{"formula": "Cs2Po", "sg": "#129", "xc": "r²SCAN+rVV10", "calculated band gap [eV]": 1.69}
{"formula": "ordered Al0.5Ga0.5N", "sg": "#115", "xc": "HSE06@PBE", "calculated band gap [eV]": 4.06}
{"formula": "CdP2 (cadmium diphosphide)", "sg": "#33", "xc": "DD-RSH-CAM with spin-orbit coupling", "calculated band gap [eV]": 2.15, "experiment": "CdP2 (P43212): band gap = 2.06 eV (single crystal, 300 K)"}
{"formula": "Ti2MoB2", "sg": "#127", "xc": "r²SCAN", "calculated band gap [eV]": 0.00}
{"formula": "HoPd2Cu2In", "sg": "#44", "case": "spin-restricted", "xc": "r²SCAN", "remark": "4f levels left out", "calculated band gap [eV]": 0.00}
{"formula": "TlVCl3", "sg": "#194", "xc": "r²SCAN", "calculated band gap [eV]": 2.16}
{"formula": "KNaO", "sg": "#129", "xc": "HSE", "calculated band gap [eV]": 3.95}
{"formula": "rutile GeO2", "sg": "P42/mnm", "xc": "HSE", "calculated band gap [eV]": 3.82, "experiment": "band gap = 4.6 eV (rutile, single crystal, spectroscopic ellipsometry)"}
{"formula": "LaTc2Si2", "sg": "#139", "xc": "GGA-PBE", "calculated band gap [eV]": 0.00}
{"formula": "ordered In0.5Ga0.5AlO3", "sg": "#146", "case": "(10-10) plane strained biaxially by -3%", "xc": "PBE0@PBE", "calculated band gap [eV]": 5.50}
{"formula": "PdPtSi2", "sg": "Pmn21", "xc": "r²SCAN", "calculated band gap [eV]": 0.00}
{"formula": "Cr7O12", "sg": "#161", "xc": "r²SCAN+U", "calculated band gap [eV]": 0.00}
{"formula": "AlBP2", "sg": "#115", "case": "ε_[100] = +2%, uniaxial", "xc": "PBE0", "calculated band gap [eV]": 2.07}
{"formula": "CsBaPoF", "sg": "#129", "xc": "HSE", "calculated band gap [eV]": 1.74}
{"formula": "ordered InGa0.5Al0.5O3", "sg": "#146", "xc": "mBJ", "calculated band gap [eV]": 4.08}
{"formula": "Mg3TiN3F", "sg": "#160", "xc": "HSE", "calculated band gap [eV]": 2.77}